Compound  Symmetry  Functional  Remark  Result  observed
La4O4Se3  No. 38  hybrid DFT (HSE06)  -  calculated min. direct gap 2.28 eV; calculated E_g (with SOC) 2.23 eV  optical gap 1.9 eV (roughly, at an unstated temperature, by diffuse reflectance), band gap 1.89 eV (diffuse reflectance)
Sr2K2TeO6  No. 12  hybrid DFT (HSE06)  -  calculated min. direct gap 4.06 eV; calculated E_g (with SOC) 4.00 eV; calculated smallest direct gap including spin–orbit coupling (SOC) 4.06 eV  -
ZrCaSi2O7  No. 5  HSEsol  -  calculated min. direct gap 6.65 eV; ρ_calc 3.71 g/cm3; formation energy with respect to competing phases 12 meV per atom  density 3.63 g/cm³ (gittinsite)
cesium samarium neptunium sulfide (Cs3Sm3NpS8)  No. 166  hybrid DFT (HSE06)  4f levels left out  calculated min. direct gap 2.89 eV  -
V3SeCl7  No. 186  hybrid DFT (HSE06)  -  calculated min. direct gap 2.24 eV; calculated E_g (with SOC) 2.24 eV  -
AuK4OBr  No. 63  r2SCAN+rVV10  -  calculated min. direct gap 1.45 eV; calculated E_g (with SOC) 1.14 eV  -
AgCN  No. 160  r2SCAN+rVV10  -  calculated min. direct gap 3.60 eV  -
lithium calcium tantalum oxide (Li2CaTa2O7)  No. 63  hybrid DFT (HSE06)  -  calculated min. direct gap 4.15 eV; calculated E_g (with SOC) 4.13 eV; calculated smallest direct gap including spin–orbit coupling (SOC) 4.15 eV  -
Mg-Sn-Bi compound Mg7Sn2Bi2  No. 166  hybrid DFT (HSE06)  -  calculated min. direct gap 0.57 eV  -
full-Heusler SnTiRu2  -  hybrid DFT (HSE06)  -  calculated min. direct gap 0.71 eV; calculated E_g (with SOC) 0.65 eV; calculated smallest direct gap including spin–orbit coupling (SOC) 0.70 eV  -
barium actinium silver sulfide (BaAcAgS3)  No. 63  hybrid DFT (HSE06)  -  calculated min. direct gap 3.14 eV; calculated E_g (with SOC) 2.83 eV; calculated smallest direct gap including spin–orbit coupling (SOC) 3.14 eV  -
cesium rubidium holmium chloride (Cs2RbHoCl6)  No. 14  hybrid DFT (HSE06)  4f levels left out  calculated min. direct gap 6.85 eV  -